formula	space group	system	functional	remark	result	lab value
SrNi4As2	Cmmm	-	r2SCAN	-	volume 16.1 Å³/atom	-
Hf2NiZn3	Pmm2	-	r2SCAN	-	G 62.0 GPa; Young modulus 160 GPa; Poisson ratio (ν) 0.29; density 10.6 g/cm3; bulk modulus of elasticity 125 GPa; universal anisotropy factor A_U 0.25	-
orthorhombic RhBa₄SbO₈	Cmmm	Sb vacancy defect, at the defect's most favorable μ limit	r2SCAN with HSE06 band edges	further charges may be stable	ΔE_f(q = -3) with the Fermi energy at the VBM 5.51 eV; ΔE_f(q = -4) with the Fermi energy at the VBM 7.50 eV; ΔE_f(q = -5) with the Fermi energy at the VBM 9.74 eV	-
monoclinic AgRb₃Cs₄Cl₈	C2/m	-	HSE06	-	theoretical band gap 4.67 eV	-
tetragonal GaRbPo₂	I4/mcm	-	HSE06	-	theoretical smallest direct gap 1.38 eV; theoretical E_gap with SO coupling 0.36 eV; theoretical minimum vertical band gap in the presence of SOC 1.16 eV	-
tetragonal WTa₂C₃	I4/mmm	-	LDA	-	density of states within about 0.2 eV of the Fermi energy 0.380 states/eV per atom	-
monoclinic UBeCsN₃	P2₁/m	-	r2SCAN shifted to the HSE06 gap	-	long-wavelength index of refraction 2.36; high-frequency dielectric constant 5.59; real part of the complex refractive index at 589 nm 2.52; optical anisotropy Δn in the long-wavelength limit 0.466; optical birefringence at 589 nm 0.579; constringence 9.7	-
orthorhombic Zr₂HfN	Immm	(010) surface plane, film thickness 8.8 Å	r2SCAN+SOC	-	E_surf 1.82 J/m2	-
tetragonal HgLiRbTe₂	I4̄m2	-	r2SCAN	-	formation enthalpy -0.90 eV/atom	-
trigonal AlAgSe₂	P3m1	-	r2SCAN	-	volume 21.4 Å³/atom	AlAgSe2 (I-42d): volume = 23.83 Å³/atom (diffraction)
rhombohedral ordered LiTa₀.₇₅Nb₀.₂₅O₃	R3	antisite Nb on the Ta sublattice, crystallographic site 3a located at 0, 0, 0.39	HSE06	-	acceptor ionization energy (0/-1) 4.64 eV; (0/-1) level's depth below the conduction band minimum 0.54 eV	-
monoclinic Bi₂AlPd₈	C2/m	-	r2SCAN	-	resistivity–mean free path product along the worst axis 19.1 ×10⁻¹⁶ Ω m²	-
orthorhombic ZnAg₂Ca₆	Fmmm	-	r2SCAN	-	N(E_F) 0.83 per eV per atom	-
Mn2Al9	P21/c	-	r2SCAN	-	46 component of the elastic stiffness tensor in Voigt notation -14.7 GPa	-
monoclinic Ga₂Pt₄Y₃	C2/m	-	r2SCAN	-	11 component of the elastic stiffness tensor in Voigt notation 132 GPa; 12 component of the elastic stiffness tensor in Voigt notation 127 GPa; 13 component of the elastic stiffness tensor in Voigt notation 97.8 GPa; 22 component of the elastic stiffness tensor in Voigt notation 184 GPa; 23 component of the elastic stiffness tensor in Voigt notation 124 GPa; 33 component of the elastic stiffness tensor in Voigt notation 138 GPa	-
antiperovskite Ca3PbO	Pm-3m	-	r2SCAN	-	CBM effective mass 0.10 m₀	-
orthorhombic Au₅CuMg₆	Cmmm	-	r2SCAN	-	average QTAIM atomic volume of Mg 5.7 Å^3; average QTAIM atomic volume of Cu 21.7 Å^3; average QTAIM atomic volume of Au 30.0 Å^3	-
tetragonal ordered Mg₀.₅Cd₀.₅Te	P4̄m2	-	B3PW91	-	theoretical direct band gap 2.608 eV	-
Sc3Ir2Cu	Cmmm	-	r2SCAN	-	volume 16.7 Å³/atom	-
orthorhombic Zn₄PtPd₂	Cmmm	-	r2SCAN	-	width of the hyperbolic region 0.00 eV; avg. Im ε_inter for λ from 800 to 2500 nm 43	-
tetragonal Li₂CN₂	I4/mmm	evaluated at temperature T = 600 K	r2SCAN	-	constant-volume heat capacity 2.98 MJ/(m³ K); anharmonic phonon line width in % of frequency (heat-capacity-weighted average) 5.2	-
M-type LuTaO4	C2/c	-	r2SCAN	-	electric field gradient V_zz at Lu -7.23 ×10²¹ V/m²; η of the EFG at Lu 0.84; magnitude of C_Q(Lu) 610 MHz; frequency of the uppermost Lu NQR line 121 MHz; electric field gradient V_zz at Ta -26.7 ×10²¹ V/m²; η of the EFG at Ta 0.26	-
hexagonal Ca₂NI	P6₃/mmc	-	HSE06	-	high-frequency dielectric constant 4.97; refractive index 2.23; refractive index anisotropy (Δn) 0.019; reflectance in the transparent region below the gap 0.145; electronic polarizability α_e 12.4 Å³ per formula unit	-
trigonal TlBaO₆I	P312	-	r2SCAN-L	-	CBM effective mass 0.49 m₀	-
triclinic CoCuP₂O₇	P1	-	HSE06	-	high-frequency dielectric constant 3.11; refractive index 1.76; refractive index anisotropy (Δn) 0.087; reflectance in the transparent region below the gap 0.076; electronic polarizability α_e 11.9 Å³ per formula unit	-
CaTcF6	Fm-3m	neutral Tc vacancy, 32-atom cell	rev-vdW-DF2	doubtful: the average over energy may be far from the value at the Fermi level itself, and can even change the other way	density of states within about 0.4 eV of the Fermi energy 1.388 states/eV per atom	-
Dy2O3	Ia-3	Zn on Dy's site, site 8a at 0 0 0, in the growth that favours it most	r2SCAN with HSE06 band edges	-	ΔH_f (E_F = E_VBM + E_g/2) 1.07 eV	-
trigonal IrRuSrO₆	P312	evaluated at temperature T = 300 K	r2SCAN	-	median group velocity of heat-carrying phonons along the direction of highest thermal conductivity 2.0 km/s; median phonon scattering time for heat-carrying modes in the direction of best heat conduction 10 ps	-
Tl3AcU2Te6	C2/m	-	r2SCAN+rVV10	-	band center ε_5p − E_VBM of occupied Te states -2.70 eV	-
monoclinic Pa₂SeBr₈	C2/m	-	HSE06	-	theoretical band gap 2.02 eV	-
tetragonal In₂SeCl₄	I4/mmm	-	PET-OMat-S (machine-learned potential)	-	lowest optical phonon frequency at Γ (imaginary shown as negative) -27.14 1/cm	-
rhombohedral VBiSrBaO₆	R3	-	HSE06	without LO-TO splitting	ω_max(Γ) 811 1/cm	-